DFT results

Crystal	Space group	Case	Functional	Remark	Result	expt.
Y3Mn2N6	I4/mmm	-	DFT (r2SCAN)	-	principal EFG component V<sub>zz</sub> at the Mn site 6.48 ×10²¹ V/m²; EFG asymmetry parameter η at the Mn site 0.00; size of the Mn NMR quadrupolar coupling C<sub>Q</sub> 51.7 MHz; position of the highest-frequency peak in the manganese NQR spectrum 15.5 MHz	-
orthorhombic osmium diboride	-	electrons as charge carriers	r2SCAN + spin-orbit coupling	The undoped crystal's own electrons and holes change the coefficient by 10 μV/K or more up to 10²¹ per cm³ at 300 K, up to 10²¹ at 600 K and up to 10²¹ at 900 K, and the second set's often at heavier doping and lower temperature too. Those values hang on the overlap, and on giving electrons and holes the same relaxation time. r2SCAN can close a real gap. HSE06 gives these bands no gap	thermoelectric power at 600 K and a carrier density of 1e+18 cm⁻³ -4 μV/K; thermoelectric power at 600 K and a carrier density of 1e+19 cm⁻³ -4 μV/K; thermoelectric power at 600 K and a carrier density of 1e+20 cm⁻³ -4 μV/K; thermoelectric power at 600 K and a carrier density of 1e+21 cm⁻³ -5 μV/K	-
Cu3In2Bi	Amm2	-	DFT-PBEsol	-	cell volume per atom 19.0 Å³ per atom	-
tetragonal MgFeIr<sub>4</sub>Ga<sub>2</sub>	P4/mmm	-	DFT (r2SCAN)	-	resistivity × MFP, worst axis 26.1 ×10⁻¹⁶ Ω m²; spin polarization of the current 51 %	-
orthorhombic BaAu	Pnma	-	PBEsol + spin-orbit coupling	-	Drude plasma energy 2.4 eV; r.m.s. band velocity at the Fermi level 0.35 ×10⁶ m/s; logarithmic moment ω<sub>ln</sub> of the Eliashberg function 6.8 meV; ħω̄_2 7.9 meV; EPC constant λ × second moment of the phonon energy ⟨ω²⟩ 19 meV²; phonon energy at 50% of the integrated e-ph coupling strength λ 6.9 meV	-
RbAuBr4	P21/c	at 300 K	r2SCAN+rVV10	-	a-axis lattice thermal conductivity of a single 100 nm grain 0.24 W/(m·K); grain-interior phonon thermal conductivity parallel to b at 100 nm grain size 0.29 W/(m·K); c-axis κ<sub>ph</sub> within one 100 nm crystallite 0.28 W/(m·K)	-
monoclinic KNaMnBr<sub>4</sub>	P2<sub>1</sub>/m	-	r2SCAN+U+rVV10	-	m<sub>e</sub>* 0.43 m_e	-
tetragonal MoPt<sub>4</sub>	I4/m	under biaxial strain of -0.5% in the (001) plane	hybrid DFT (HSE06)	-	lowest q = 0 optical phonon frequency ν<sub>opt</sub> (minus sign if imaginary) 116.4 cm-1	-
melt-quenched amorphous Hf<sub>0.57</sub>La<sub>0.43</sub>O<sub>0.91</sub>N<sub>0.58</sub>	-	-	r2SCAN+rVV10	a learned potential made the glass	volumetric mass density 8.122 g cm⁻³; elastic modulus (E) 111 GPa; average cation coordination number 5.96; mean bond distance 2.304 angstrom; energy of formation -2.90 eV per atom	-
orthorhombic Pd<sub>4</sub>SnB	Cmc2<sub>1</sub>	-	DFT (r2SCAN)	-	interband part of Im ε(ω) at a photon energy of 3 eV 9.8; interband part of Im ε(ω) at a photon energy of 5 eV 7.3	-
Sc2CoNi3Si4	P-4m2	-	DFT (r2SCAN)	-	principal EFG component V<sub>zz</sub> at the Sc site 1.57 ×10²¹ V/m²; EFG asymmetry parameter η at the Sc site 0.16; size of the Sc NMR quadrupolar coupling C<sub>Q</sub> 8.37 MHz; position of the highest-frequency peak in the scandium NQR spectrum 1.79 MHz; principal EFG component V<sub>zz</sub> at the Co site -1.06 ×10²¹ V/m²; EFG asymmetry parameter η at the Co site 0.00	-
orthorhombic Hf<sub>3</sub>Cu<sub>4</sub>Ge<sub>4</sub>	Immm	-	DFT (r2SCAN)	-	interband part of Im ε(ω) at a photon energy of 0.5 eV 48; interband part of Im ε(ω) at a photon energy of 0.75 eV 28; interband part of Im ε(ω) at a photon energy of 1 eV 26; interband part of Im ε(ω) at a photon energy of 1.25 eV 20; interband part of Im ε(ω) at a photon energy of 1.5 eV 17; interband part of Im ε(ω) at a photon energy of 2 eV 18	-
tetragonal Fe<sub>8</sub>Ni	I4/mmm	-	DFT (r2SCAN)	-	interband part of Im ε(ω) at a photon energy of 0.5 eV 39; interband part of Im ε(ω) at a photon energy of 0.75 eV 27; interband part of Im ε(ω) at a photon energy of 1 eV 27; interband part of Im ε(ω) at a photon energy of 1.25 eV 24; interband part of Im ε(ω) at a photon energy of 1.5 eV 22; interband part of Im ε(ω) at a photon energy of 2 eV 19	-
Ga/GaSb(110) Schottky contact	-	-	r2SCAN with HSE06 band edges	this method failed a lab check: a barrier's change between two contacts on one III–V crystal; this method failed a lab check: a barrier's change between two nitrides or other such compounds on Si or Ge	n-type barrier height 0.54 eV; p-type barrier height 0.00 eV	Ga on GaSb: Schottky barrier for electrons 0.47 eV (single crystal, (110) face, in situ cleaved, n-type, UPS)
Sr7Ru4O19	C2/m	(100) surface, ending in 2 O over SrO	DFT (r2SCAN)	-	electron work function 5.14 eV	-
triclinic scandium thiophosphate (ScPS<sub>4</sub>)	P-1	-	GW (G0W0 from r2SCAN)	-	calculated E<sub>gap</sub> 3.33 eV	-
ZnInSnS4	Imma	-	DFT (r2SCAN)	-	color coordinate L* 56; CIELAB a* -3; CIE 1976 b* coordinate -7; metric chroma C*<sub>ab</sub> 7	-
tetragonal Sn(110) on top of orthorhombic Pd<sub>7</sub>Se<sub>4</sub>(010), fit 3	-	-	r2SCAN+rVV10	-	interface separation energy 2.14 J m-2; shortest film–substrate distance 2.57 angstrom; work function of the film minus that of the substrate -0.572 eV	-
tetragonal Ag<sub>2</sub>GaBSe<sub>4</sub>	I-4	-	hybrid DFT (HSE06)	-	formation enthalpy -0.37 eV per atom	-
monoclinic trirutile CrTa<sub>2</sub>O<sub>6</sub>	-	-	r2SCAN+U	-	cell volume per atom 11.6 Å³ per atom	volume 11.64 Å³/atom (diffraction)
orthorhombic CH<sub>3</sub>KN<sub>2</sub>O	Pbca	-	r2SCAN+rVV10	-	hole mass along the b-axis 3.1 m_e; hole effective mass along the a axis 36 m_e	-
PtO2	Pa-3	-	DFT (r2SCAN)	-	B/G 1.96; speed of longitudinal sound waves 6.19 km s⁻¹; transverse elastic wave velocity v<sub>t</sub> 3.41 km s⁻¹; average sound velocity 3.80 km s⁻¹; Debye temperature 527 K; amorphous limit of the lattice thermal conductivity 1.6 W/(m·K)	-
monoclinic CuHgPaTe<sub>3</sub>	P2<sub>1</sub>/m	-	r2SCAN+rVV10	-	average net Bader charge per Cu atom 0.14 e; average net Bader charge per Hg atom -0.02 e; average net Bader charge per Pa atom 1.83 e; average net Bader charge per Te atom -0.65 e	-
tetragonal YAg<sub>4</sub>	I4/m	-	DFT (r2SCAN)	-	cell volume per atom 19.3 Å³ per atom	-